{"compound": "wurtzite magnesium telluride", "space_group": "P6₃mc", "system": "-2% uniaxial strain parallel to [11-20]", "method": "r²SCAN", "average volume per atom [Å³/atom]": 33.6, "measured": "unstrained MgTe (P63mc): volume = 33.00 Å³/atom (diffraction)"}
{"compound": "Ti6S7", "space_group": "Imm2", "method": "r2SCAN+rVV10", "average volume per atom [Å³/atom]": 15.5}